| Formula | Space group | Case | Method | Remark | Result | lab value |
|---|---|---|---|---|---|---|
| tetragonal Mg3Rh4Si | I4/mmm, tetragonal | - | DFT-r2SCAN | - | bulk modulus 157 GPa | - |
| monoclinic PbBOF3 | P21/c, monoclinic | - | DFT-HSE06 | - | calculated least direct gap 6.67 eV; calculated band gap with spin-orbit coupling 5.86 eV; calculated least direct gap with spin-orbit coupling 6.10 eV | - |
| tetragonal MgHg4Te5 | I-4m2, tetragonal | - | DFT-HSE06 | k-mesh untested | lattice thermal conductivity along a at 300 K by the Boltzmann equation in HSE06 1.10 W/(m K); lattice thermal conductivity along b at 300 K by the Boltzmann equation in HSE06 1.10 W/(m K); lattice thermal conductivity along c at 300 K by the Boltzmann equation in HSE06 0.89 W/(m K); mean lattice thermal conductivity with one isotope of each element at 300 K by the Boltzmann equation in HSE06 1.04 W/(m K); lattice thermal conductivity in its best direction at 300 K by the Boltzmann equation in HSE06 1.10 W/(m K) | - |
| AgAuGa2O4 | P-6m2 | at 300 K | DFT-r2SCAN | - | cubic forces at classical thermal displacements percent of harmonic 16; four phonon percent of heat carrying phonons scattering 11; tunnelling percent of conductivity 1 | - |
| Cs3RbAg2Sb2 | Pm | - | r2SCAN+rVV10 | - | volume 40 Å³ per atom | - |
| tetragonal RbCaICl2 | P4/mmm, tetragonal | - | r2SCAN+rVV10 | - | quadrupole coupling size (Ca) 2.62 MHz; highest NQR line (Ca) 0.561 MHz; field gradient Vzz (I) 8.22 ×10²¹ V/m²; field gradient's asymmetry (I) 0.00; quadrupole coupling size (I) 137 MHz; highest NQR line (I) 41.0 MHz | - |
| monoclinic Na5NpO4 | C2/m, monoclinic | - | DFT-r2SCAN | - | hole mass (at 25° from [101]) 7.4 m_e; hole mass (along b) 16 m_e; hole mass (at 14° from [10−1]) 37 m_e | - |
| orthorhombic SrMgGe | Pnma, orthorhombic | - | SevenNet-0+D3(BJ) (machine-learned potential) | - | energy of formation -0.6 eV per atom | - |
| cubic Sc4MgMn | F-43m, cubic | double counting: fixed, bands: r2scan, kelvin: 300 | r2SCAN+DMFT at 300 K with a fixed double counting | - | magnetic ions' share of the states at the poorer edge of the gap by DMFT, taken as 0 if there is no gap or a wide band sets it 0.00 % | - |
| hexagonal UPt3 | - | - | DFT-r2SCAN | - | calculated band gap 0.0 eV | band gap 0 eV (a metal, no gap) |
| rhombohedral Li4Sc3GaS8 | R-3m, rhombohedral | - | DFT-r2SCAN | - | hole mass (in the ab plane) 0.55 m_e; hole mass (along c) 3.1 m_e | - |
| rhombohedral BaVO2 | R-3m, rhombohedral | - | MS-B86bl | not the ground state | net moment 0.7 μB per atom | - |
| Bi6WO12 | R-3 | holes | HSE06 + spin-orbit coupling | - | Seebeck coefficient at 900 K (doping 1e+18 per cm³) 715 μV/K; Seebeck coefficient at 900 K (doping 1e+19 per cm³) 517 μV/K; Seebeck coefficient at 900 K (doping 1e+20 per cm³) 321 μV/K; Seebeck coefficient at 900 K (doping 1e+21 per cm³) 140 μV/K | - |
| tetragonal NbSiAs | P4/nmm, tetragonal | - | DFT-r2SCAN | - | resistivity at 300 K (a) 37 μΩ cm; resistivity at 300 K (c) 52 μΩ cm | resistivity 410 μΩ cm (300 K) |
| B3 AlSb(110)/cubic InP(110) | - | - | r2SCAN+rVV10 | - | valence offset (film less substrate) 0.75 eV | - |
| tetragonal La2Ru2GeSi | P4mm, tetragonal | Al substitutional on Si, 1 in 4 | DFT-r2SCAN | - | lattice constant a 4.322 Å; lattice constant c 7.109 Å; mean distance from the doped site to its 4 nearest neighbours 2.517 Å; change in volume per atom 1.140 % | - |
| orthorhombic Li5FeF8 | Cmmm, orthorhombic | - | r2SCAN+U | - | calculated band gap 3.8 eV | - |
| rhombohedral SrCaBr2 | R-3m, rhombohedral | - | r2SCAN+D3(BJ) | - | density of states within about 0.2 eV of the Fermi level 0.561 states/eV per atom; mean Fermi velocity 3.197 10⁵ m/s | - |
| orthorhombic Mg8Pd2Sn | Imm2, orthorhombic | - | DFT-r2SCAN | - | unscreened plasma energy of free electrons 4.88 eV; least unscreened plasma energy over polarisations 4.39 eV; lowest plasmon 11.99 eV; plasmonic quality −ε1/ε2 at 633 nm 0.50; sunlight absorbed by an opaque piece 29 %; daylight through a 10 nm film 18 % | - |
| triclinic C12H8O4 | P-1, triclinic | - | r2SCAN+rVV10 | - | elastic constant (C44) 48.2 GPa; elastic constant (C55) 12.7 GPa; elastic constant (C66) 11.2 GPa; elastic constant (C14) -4.0 GPa; elastic constant (C15) 1.9 GPa; elastic constant (C16) -0.8 GPa | - |
| rhombohedral Nb4Re | R-3m, rhombohedral | - | DFT-r2SCAN | - | colour CIELAB (L*) 81; colour CIELAB (a*) 2; colour CIELAB (b*) -1; colour CIELAB (C*) 2 | - |
| tetragonal AgGeSeF | P4/nmm, tetragonal | - | DFT-r2SCAN | - | hole mass (harmonic mean over directions) 0.424 m_e | - |
| monoclinic lithium europium tetraphosphate | C2/c, monoclinic | - | DFT-r2SCAN | - | effective density of valence states at 300 K 9.7e+20 per cm³; distance to the next valence band of its spin 0.00 eV; distance to the valence top of the other spin 0.25 eV | - |
| monoclinic Ba8V7O22 | C2/m, monoclinic | (2 0 -1)-oriented surface, top layer 2 O (out of BaO2), then BaO, VO, Ba (out of BaO2) and O, from the bulk band edges | r2SCAN+U | - | surface electron affinity 2.8 eV | - |